DFT results

formula	symmetry	case	lab value	theory	remark	highest Γ-point phonon frequency [cm^-1]
Cs2Rb2ZnBi2	R-3m	-	-	r2SCAN+rVV10	without LO-TO splitting	258
BiS2 (bismuth disulfide)	#12	-	-	MACE-MPA-0+D3(BJ) (machine-learned potential)	without LO-TO splitting	482
Cd2UO5	#15	-	-	DFT (r2SCAN)	without LO-TO splitting	719
beta-molybdenum digermanide	-	-2.4% uniaxial strain along [100]	-	DFT-PBEsol	without LO-TO splitting	264
In3Ga2As2Sb3	R3m	-	-	DFT (r2SCAN)	without LO-TO splitting	246
La2NiSb	#38	-	-	DFT (r2SCAN)	without LO-TO splitting	157
CdSnF6	#148	-	-	DFT (r2SCAN)	without LO-TO splitting	603
Rb2CsIrO6	#225	-	-	DFT-PBEsol	without LO-TO splitting	786
hexagonal yttria	#164	+1.5% uniaxial strain along [1-100]	unstrained Y2O3 (Ia-3): highest zone-centre phonon = 592 cm⁻¹ (powder, Raman)	DFT (r2SCAN)	without LO-TO splitting	507
Pb4CaTe5	#139	-	-	PET-OMat-S (machine-learned potential)	without LO-TO splitting	154
BaSr5Te6	#12	-	-	r2SCAN+rVV10	without LO-TO splitting	145
SrAu2GeSe2S2	#5	-	-	r2SCAN+rVV10	without LO-TO splitting	361
C5H13Cl3N2Cd	P21	-	-	rVV10	without LO-TO splitting	3231
Pb4HgS3Se2	#107	-	-	DFT (r2SCAN)	without LO-TO splitting	207
AlSBr	#31	on the lattice of GaSBr	-	rVV10	without LO-TO splitting	451
C2Cl4S2	#14	at 1.5 GPa	-	r2SCAN+D3(BJ)	without LO-TO splitting	841
ordered Ge0.4Sn0.6	#160	+4.5% biaxial strain in the (0001) plane	-	GFN1-xTB (tight binding)	without LO-TO splitting	236
Zr5Fe4Co	#123	-	-	EAM (force field)	without LO-TO splitting	237
MoPt2-type WPt2	-	-	-	rev-vdW-DF2	without LO-TO splitting	189
Sr2Ta2O7 (strontium pyrotantalate)	#36	-	-	DFT (r2SCAN)	without LO-TO splitting	877
Mg2SrS3	#164	-	-	DFT-PBEsol	without LO-TO splitting	354
metacinnabar (mercury sulfide)	-	-	HgS (F-43m): highest zone-centre phonon = 177 cm⁻¹ (film, optical spectra)	optPBE-vdW	without LO-TO splitting	150
BaSrMgGa2Sb4	#8	-	-	SevenNet-l3i5 (machine-learned potential)	doubtful: it relaxed to a cell whose proportions differ from the given one's by over 8%; without LO-TO splitting	199
K5AuI4	#12	-	-	DFT (r2SCAN)	without LO-TO splitting	125
BaCdAu2Zn	#22	-	-	DFT (r2SCAN)	without LO-TO splitting	130
NaInI4 (sodium tetraiodoindate)	#82	-	-	MACE-MPA-0 (machine-learned potential)	without LO-TO splitting	170
LiReO2F4	P-421m	-	-	r2SCAN+rVV10	has imaginary modes; without LO-TO splitting	1064
FeAs2 (iron diarsenide)	#58	at 8 GPa	-	DFT-PBEsol	without LO-TO splitting	371
delafossite copper gallium oxide	#166	+1.6% uniaxial strain along [0001]	unstrained CuGaO2 (rhombohedral delafossite, R-3m): highest zone-centre phonon = 729 cm⁻¹ (Raman spectroscopy)	DFT-PBEsol	without LO-TO splitting	681
HfPt2S6	#162	-	-	MACE-MPA-0+D3(BJ) (machine-learned potential)	without LO-TO splitting	342
NiAu2	#139	-	-	hybrid DFT (HSE06)	without LO-TO splitting	203
NiFeSb2O8	#65	-	-	SevenNet-0 (machine-learned potential)	without LO-TO splitting	614